Simulation summary

| Compound | Space group | Case | Theory | Result | observed |
|---|---|---|---|---|---|
| Mn₂CaO₄ | Pbcm | - | SCAN | lattice parameter along the a axis 3.156 angstrom; lattice parameter b 9.918 angstrom; lattice parameter c 9.644 angstrom | a = 3.147, b = 9.953, c = 9.672 Å (20 K, diffraction, on the paper's own axes) |
| SnIn₂PbO₆ | R3̄ | external pressure of 1.5 GPa | HSE06 | lattice parameter along the a axis 5.534 angstrom; lattice parameter c 17.59 angstrom; density ρ 6.955 g/cc; mean nearest-neighbour distance 2.140 angstrom; minimum first-shell coordination distance d_min of Pb 2.565 angstrom; first-shell Pb bond distance (max.) 2.565 angstrom | - |
| alpha-TeO₂ | - | lithium atom occupying a tellurium lattice site, doped with 6.25% lithium | r2SCAN | lattice parameter along the a axis 4.847 angstrom; lattice parameter c 7.431 angstrom; average of the 4 shortest interatomic distances from the doping site 2.110 angstrom; relative variation of the volume per atom -3.431 % | - |
| monoclinic Nb6C5 | C2/m | Hf substituting for Nb (site 1 of 2), 1 in 18 | r2SCAN | lattice parameter along the a axis 5.496 angstrom; lattice parameter b 9.513 angstrom; lattice parameter c 5.488 angstrom; average of the 5 shortest interatomic distances from the doping site 2.244 angstrom; relative variation of the volume per atom 0.566 % | - |
| Rb₂I₃BrF₂ | I4mm | - | HSE06 | lattice parameter along the a axis 5.997 angstrom; lattice parameter c 15.88 angstrom; density ρ 3.893 g/cc; mean nearest-neighbour distance 2.581 angstrom | - |
| Ge5SSe2Te2 | R3m | - | PBEsol | lattice parameter along the a axis 3.992 angstrom; lattice parameter c 49.95 angstrom; density ρ 5.840 g/cc; mean nearest-neighbour distance 2.714 angstrom | - |
| gray Se | - | - | r2SCAN0 | lattice parameter along the a axis 4.683 angstrom; lattice parameter c 4.873 angstrom | a = 4.364, c = 4.959 Å (grey, hexagonal (A8), 293 K) |
| Y2Au3Ga4Al | C222 | - | r2SCAN | lattice parameter along the a axis 5.821 angstrom; lattice parameter b 5.851 angstrom; lattice parameter c 11.28 angstrom | - |
| orthorhombic SnCaO₃ | - | - | r2SCAN | lattice parameter along the a axis 5.684 angstrom; lattice parameter b 7.894 angstrom; lattice parameter c 5.513 angstrom | a = 3.93 Å (perovskite, cubic or pseudocubic cell, on the paper's own axes) |
| Rb₄FrH₅ | Immm | chlorine atom occupying a hydrogen lattice site (site 1 of 3), 1 in every 15 substituted | HSE06 | lattice parameter along the a axis 4.344 angstrom; lattice parameter b 6.278 angstrom; lattice parameter c 21.90 angstrom; average of the 6 shortest interatomic distances from the doping site 3.291 angstrom; relative variation of the volume per atom 3.319 % | - |
| HfZr5TiN7 | Cm | - | r2SCAN | lattice parameter along the a axis 5.553 angstrom; lattice parameter b 3.205 angstrom; lattice parameter c 18.40 angstrom | - |
| Ru₂MgGe₂ | I4/mmm | - | r2SCAN | lattice parameter along the a axis 4.211 angstrom; lattice parameter c 9.554 angstrom | - |
| Pd₂Pt₅Sc | C2/m | gold atom occupying a platinum lattice site (next to 8 Pt and 4 Sc), 1 in every 20 substituted | r2SCAN | lattice parameter along the a axis 5.589 angstrom; lattice parameter b 5.588 angstrom; lattice parameter c 8.425 angstrom; average of the 12 shortest interatomic distances from the doping site 2.810 angstrom; relative variation of the volume per atom 0.489 % | - |
| tetragonal SnO | - | - | r2SCAN+D3(BJ) | lattice parameter along the a axis 3.800 angstrom; lattice parameter c 4.769 angstrom; density ρ 6.497 g/cc; mean nearest-neighbour distance 2.221 angstrom; average distance between Sn and its 4 nearest neighbours 2.221 angstrom | a = 3.77 Å (tetragonal), density 6.446 g/cm³ (tetragonal) |
| AlPtCaSr | R3m | - | r2SCAN | lattice parameter along the a axis 4.302 angstrom; lattice parameter c 23.73 angstrom | - |
| TaTi5 | P6/mmm | - | r2SCAN | lattice parameter along the a axis 4.612 angstrom; lattice parameter c 5.611 angstrom; density ρ 6.752 g/cc; mean nearest-neighbour distance 2.710 angstrom | - |
| PtNb₂Ta₃ | Cmmm | - | r2SCAN | lattice parameter along the a axis 4.612 angstrom; lattice parameter b 13.55 angstrom; lattice parameter c 3.338 angstrom; density ρ 14.71 g/cc; mean nearest-neighbour distance 2.795 angstrom | - |
| VClBr3 | Pmn21 | at 4 GPa | r2SCAN+D3(BJ) | lattice parameter along the a axis 7.260 angstrom; lattice parameter b 6.070 angstrom; lattice parameter c 5.879 angstrom; density ρ 4.180 g/cc; mean nearest-neighbour distance 2.208 angstrom; minimum first-shell coordination distance d_min of V 2.127 angstrom | - |
| LaZnAs | Cmcm | - | r2SCAN | lattice parameter along the a axis 4.222 angstrom; lattice parameter b 7.302 angstrom; lattice parameter c 8.774 angstrom; density ρ 6.857 g/cc; mean nearest-neighbour distance 2.715 angstrom; average distance between As and its 3 nearest neighbours 2.436 angstrom | - |
| ZnHg₅Se₅Te | P3 | - | r2SCAN | lattice parameter along the a axis 7.539 angstrom; lattice parameter c 7.148 angstrom; density ρ 7.509 g/cc; mean nearest-neighbour distance 2.608 angstrom; minimum first-shell coordination distance d_min of Zn 2.482 angstrom; first-shell Zn bond distance (max.) 2.484 angstrom | - |